Calculated properties

monoclinic Ni2ZrTm2 (C2/m, No. 12)
functional: r2SCAN meta-GGA
remark: 4f moments left out
max. atomic moment: 0.07 Bohr magnetons
magnetization: 0.04 T
Fermi-level spin polarization magnitude: 13 %

hexagonal HfS2 (P6_3mc, No. 186)
functional: HSE06 hybrid DFT
calculated band-gap energy: 1.9 eV
observed: HfS2 (1T octahedral layered, P-3m1): band gap = 1.96 eV

monoclinic TiSrF5 (C2/c, No. 15), neutral Ti on the Sr site (Ti_Sr), simulation box of 28 atoms
functional: mBEEF
M_tot per cell: 6 Bohr magnetons
maximum local spin moment: 1.612 Bohr magnetons

Mn2Ni9Zn (P4/mmm)
functional: r2SCAN meta-GGA
interband ε2 at 3 eV: 15
interband ε2 at 5 eV: 6.5

monoclinic AlRh2Sr2 (C2/c, No. 15)
functional: r2SCAN meta-GGA
plasma frequency ωp: 3.17 eV
rms Fermi velocity ⟨v_F²⟩^(1/2): 4.74 ×10⁵ m/s
ρ0 × λ: 24.5 ×10⁻¹⁶ Ω m²
lowest plasma frequency ωp: 2.95 eV
maximum plasma frequency: 3.53 eV
ρλ along the most favorable axis: 20.6 ×10⁻¹⁶ Ω m²

monoclinic GaBa2SbAs (P2_1/m, No. 11)
functional: r2SCAN+rVV10
color coordinate L*: 62
CIELAB a*: 1
yellowness (b*): -7
C*ab: 7

orthorhombic Ga2ZnSrSi (Imm2, No. 44)
functional: r2SCAN meta-GGA
Sr 4d PDOS at EF (states/eV/Sr atom): 0.15
Zn 3d PDOS at EF (states/eV/Zn atom): 0.009
Ga 4s PDOS at EF (states/eV/Ga atom): 0.052
Ga 4p PDOS at EF (states/eV/Ga atom): 0.19
Si 3p PDOS at EF (states/eV/Si atom): 0.21

Heusler alloy TiRu2Ge, holes
functional: r2SCAN with spin–orbit coupling
remark: The undoped crystal's own electrons and holes change the coefficient by 10 μV/K or more up to 10¹⁹ per cm³ at 300 K, up to 10¹⁹ at 600 K and up to 10²⁰ at 900 K, and the second set's often at heavier doping and lower temperature too. Those values hang on the gap, and on giving electrons and holes the same relaxation time. HSE06 gives these bands a gap of 0.69 eV
maximum S²σ/τ at 900 K for abs(S) ≥ 100 μV/K: 24 ×10¹⁰ W/(m K² s)

Li2PdO2 (Immm), Tm on Pd's site, in the growth that favours it most
functional: r2SCAN with HSE06 band edges
remark: further charges may be stable
defect formation energy at the valence band maximum (q = 0): 2.65 eV

hexagonal ZnTe (P6_3mc, No. 186), Zn on the Te site (Zn_Te), 2b site (1/3, 2/3, 0.22)
functional: r2SCAN+rVV10 with HSE06 band edges
zero-phonon transition energy for hole capture by the q = -1 defect: 1.41 eV
relaxation energy for hole capture in charge state -1: 0.38 eV
mean phonon energy Eph for capture of a hole by the -1 charge state: 16 meV
classical hole capture barrier from the configuration coordinate diagram (initial charge -1): 0.70 eV
emission maximum assuming radiative hole capture by a center of charge -1: 1.03 eV
full width at half maximum of the emission band at 300 K for hole capture at charge -1: 0.33 eV

triclinic C6H18FeHgN4Sb2Se5 (P-1, No. 2)
functional: r2SCAN+rVV10
shear modulus μ: 8.4 GPa
elastic modulus: 21.8 GPa
Poisson ratio: 0.29
calculated density: 3.77 g/cm3
bulk modulus −V(∂P/∂V): 17.4 GPa
AU: 1.0

tetragonal PtK2H4 (P4_2/mnm, No. 136), holes
functional: r2SCAN with spin–orbit coupling
remark: The holes are so heavy that they may hop rather than move in bands, which the calculation assumes
S at carrier concentration 1e+18 cm⁻³ and T = 900 K: 858 uV/K
S at carrier concentration 1e+19 cm⁻³ and T = 900 K: 660 uV/K
S at carrier concentration 1e+20 cm⁻³ and T = 900 K: 461 uV/K
S at carrier concentration 1e+21 cm⁻³ and T = 900 K: 259 uV/K

monoclinic TaLaSrBaO6 (Cm, No. 8)
functional: DFT (PBEsol)
remark: doubtful
harmonic mean of the directional hole effective masses: 3.187 m₀

wurtzite-stannite MgCu2SiS4
functional: HISS
HISS-predicted energy gap: 3.68 eV
calculated excess of the smallest direct bandgap over the fundamental bandgap at the HISS level: 0.00 eV
observed: band gap = 3.2 eV (orthorhombic)

tetragonal ZrCuP2 (P4/nmm, No. 129)
functional: HSE06 hybrid DFT
calculated band-gap energy: 0.0 eV

Sr2TmRuO6 (P21/c)
functional: r2SCAN meta-GGA
volume per atom: 13 Å3/atom

orthorhombic AuZr2N (Cmcm, No. 63)
functional: r2SCAN meta-GGA
interband ε2 at 0.5 eV: 43
interband ε2 at 0.75 eV: 38
interband ε2 at 1 eV: 29
interband ε2 at 1.25 eV: 30
interband ε2 at 1.5 eV: 32
interband ε2 at 2 eV: 22

tetragonal AuNbZr2 (P4/mmm, No. 123)
functional: r2SCAN meta-GGA
E_form: -0.3 eV per atom

Ir(001) on Al2O3(11−20) (corundum structure)
functional: r2SCAN+rVV10 with HSE06 band edges
n-type SBH: 3.77 eV

triclinic C23H14Br2O (P-1, No. 2)
functional: r2SCAN+rVV10
E_form: 0.0 eV per atom

BaCaMg2Au4Sn2 (C222)
functional: PET-MAD-S 1.6 (machine-learned potential)
K0: 65 GPa

trigonal TiMn2S6 (P-3m1, No. 164)
functional: r2SCAN+rVV10
me* in the ab plane: 0.51 m₀
me*[001]: 47 m₀

rhombohedral CoLaH6 (R-3m, No. 166)
functional: HSE06 hybrid DFT
calculated direct band gap: 3.47 eV
calculated band gap including spin-orbit coupling: 3.17 eV

trigonal AlBeKH6 (P312, No. 149)
functional: r2SCAN meta-GGA
band gap Eg neglecting spin-orbit coupling (r2SCAN): 3.01 eV